Calculations on the (151) surface of Sc5Si6 (Cmmm) with r²SCAN yield a surface energy of 1.22 J/m².
Measurements on As (R-3m) find a bulk modulus of 41.2 GPa (single crystal, single-crystal X-ray diffraction in helium at room temperature). Calculations on As (Pm-3m) with r²SCAN yield a bulk modulus of 86 GPa.
Calculations on YScO3 (yttrium scandate) (Ibca, #73) with r²SCAN yield a depth of the self-trapped hole's level of 1.72 eV and a hole self-trapping energy of 0.611 eV.
Calculations on a hexagonal Ti2AlC(0001) contact on rhombohedral Bi2Se3(0001) with r2SCAN+rVV10 with HSE06 band edges (remark: this method failed a lab check: a barrier's change between two metals on one substrate) yield a hole barrier of 0.84 eV.
Calculations on C30H24Mo4N6Ni2O14 (P-1, #2) with r2SCAN+rVV10 yield a mean Bader charge (N) of -1.33 e, a mean Bader charge (H) of 0.09 e, a mean Bader charge (Ni) of 1.38 e, a mean Bader charge (Mo) of 2.70 e, a mean Bader charge (C) of 0.21 e and a mean Bader charge (O) of -1.01 e.
Calculations on TaNb14Mo (P4/mmm) with r²SCAN yield a bulk modulus of 181 GPa.
Calculations on GeNi6Si2 (P-6, #174) (on the lattice of Pd6GeSi2) with GGA-PBEsol yield a density of states within about 0.2 eV of the Fermi level of 0.410 states/eV per atom.
Calculations on NbI3 (niobium triiodide) (Pmmn, #59) with r2SCAN+rVV10 yield a formation energy of -0.61 eV per atom.
With MACE-MPA-0 (machine-learned potential), we obtain for MoSi4W2Zr (C2/m, #12) (remark: doubtful: it relaxed to a cell whose proportions differ from the given one's by over 8%) a bulk modulus of 177 GPa.
With MS-PBEl, we obtain for AuIr2Y3 (P4/mmm, #123) a formation energy of -0.80 eV per atom.
Calculations on LaZn12 (I4/mmm, #139) with r²SCAN yield a field gradient Vzz (La) of 3.25 ×10²¹ V/m², a field gradient's asymmetry (La) of 0.00, a quadrupole coupling size (La) of 16.2 MHz and a highest NQR line (La) of 3.47 MHz.
Calculations on BaSb2Sn (I-42d, #122) with r2SCAN+rVV10 yield a volume of 37.5 Å³ per atom.
Calculations on BaO8SrW2 (I-4, #82) with HSE06 yield a computed smallest direct gap of 6.171 eV and a hole mass (harmonic mean over directions) of 2.728 m_e.
With r2SCAN and HSE06, we obtain for O6RuSbZn (P42nm, #102) a static dielectric constant of 20.4.
With r²SCAN, we obtain for Co2HfMg (P4/mmm, #123) a unscreened plasma energy of free electrons of 2.79 eV, a lowest plasmon of 14.60 eV, a sunlight absorbed by an opaque piece of 44 %, a daylight through a 10 nm film of 22 % and a mean interband ε2 from 800 to 2500 nm of 36.
Calculations on Cd substituting for Sn in SnSb2Te4 (R-3m) (1 in 4) with HSE06 (remark: doubtful: it includes the strain energy of another functional's geometry) yield a substitution energy of -0.20 eV.
Calculations on O15Sb3Sr5Ta (P3m1, #156) with r²SCAN yield a hole mass (harmonic mean over directions) of 1.604 m_e.
With HSE06, we obtain for Hf3N6Sc2Y (C2/m, #12) (remark: doubtful: it includes the strain energy of another functional's geometry) a formation energy of -2.01 eV per atom.
With r2SCAN+rVV10, we obtain for Cs2AgHg2Br8 (C2/m) a field gradient Vzz (Cs) of -4.29 ×10²¹ V/m², a field gradient's asymmetry (Cs) of 0.47, a quadrupole coupling size (Cs) of 0.356 MHz, a highest NQR line (Cs) of 0.074 MHz and a field gradient's asymmetry (Ag) of 0.11.
Calculations on tetragonal Sm2O2Te(101) on top of hexagonal MoTe2(0001) with r2SCAN+rVV10 yield a work of separation of 0.474 J/m², a shortest distance across of 3.32 Å and an interface dipole of -1.03 eV.
With r²SCAN, we obtain for BaB4O7 (barium tetraborate) (Pmn21, #31) a formation energy of -2.81 eV per atom.
Calculations on AgGaCl4 (I-4) with r2SCAN+rVV10 yield a mean Bader basin volume (Ag) of 23.6 Å³, a mean Bader basin volume (Ga) of 10.8 Å³ and a mean Bader basin volume (Cl) of 31.5 Å³.
Calculations on HfS8Ti4 (R-3m, #166) with r²SCAN yield a shear modulus of 54.7 GPa, a Young's modulus of 132 GPa, a Poisson ratio of 0.21, a density of 4.27 g/cm³, a hydrostatic bulk modulus of 74.9 GPa and a universal anisotropy index of 0.37.
With r2SCAN+rVV10, we obtain for AuScTe2 (P-421m) a shear modulus of 26.3 GPa, a Young's modulus of 68.4 GPa, a Poisson ratio of 0.30, a density of 8.05 g/cm³, a hydrostatic bulk modulus of 57.9 GPa and a universal anisotropy index of 0.87.
Experimentally, Pb2CdTeO6 (monoclinic) has a density of 8.932 g/cm³ (calculated from X-ray cell). Calculations on Pb2CdTeO6 (C2/c) with r²SCAN yield an energy above hull of 5 meV/atom, a cohesive energy of 3.88 eV/atom, a density of 8.83 g/cm³ and a formation energy with spin-orbit coupling of -1.202 eV/atom.
Calculations on Zn on Li's site in Li4Ca2MgSi2N6 (C2/m) (in the growth that favours it most) with r2SCAN with HSE06 band edges yield a formation energy with Fermi level at valence band top (charge +1) of -1.07 eV and a formation energy with Fermi level at valence band top (charge -1) of 7.21 eV.
Calculations on electrons as charge carriers in AlSe (aluminum monoselenide) (P63/mmc, #194) with HSE06+SOC yield a highest power factor over relaxation time (300 K) of 12 ×10¹⁰ W/(m K² s), a highest power factor over relaxation time (600 K) of 35 ×10¹⁰ W/(m K² s) and a highest power factor over relaxation time (900 K) of 58 ×10¹⁰ W/(m K² s).
With r²SCAN, we obtain for Ag2GeK2S4 (Fddd, #70) an electrons per atom (filled shells, K 3p) of 6.0, a band centre from the valence band top (filled shells, K 3p) of -13.41 eV, an electrons per atom (filled shells, Ag 4d) of 9.8, a band centre from the valence band top (filled shells, Ag 4d) of -3.21 eV, an electrons per atom (filled shells, Ge 4s) of 1.2 and a band centre from the valence band top (filled shells, Ge 4s) of -9.91 eV.
Calculations on a (10-1) slab of GeO6S2 (P21/c, #14) (O termination above O, from the bulk band edges) with HSE06 yield a surface electron affinity of 4.50 eV.
When SrC2 (I4/mmm) is measured, the volume is 19.09 Å³/atom (diffraction). Calculations on SrC2 (P42/mnm) with rev-vdW-DF2 yield a volume of 20.3 Å³ per atom.
Calculations on Ag2CeCl8Li (P2/m, #10) with r2SCAN+rVV10 yield a site moments (Ag) of 0.21 μB.
Calculations on the neutral Ag vacancy in Ag2AlGaO4 (P-3m1, #164) (Ag-rich) with r²SCAN yield a unrelaxed formation energy of 1.80 eV.